First-principles data

Q: What does the RPA on the volume (on PBEsol's orbitals) give for CsI2Rb [No. 123]?
A: The volume by the RPA is 44.22 Å³ per atom.

Q: What does the RPA on the volume (on PBEsol's orbitals) give for ellisite (Tl3AsS3) [R3m]?
A: The volume by the RPA is 26.63 Å³ per atom.
As measured, it has a volume of 26.41 Å³/atom (diffraction).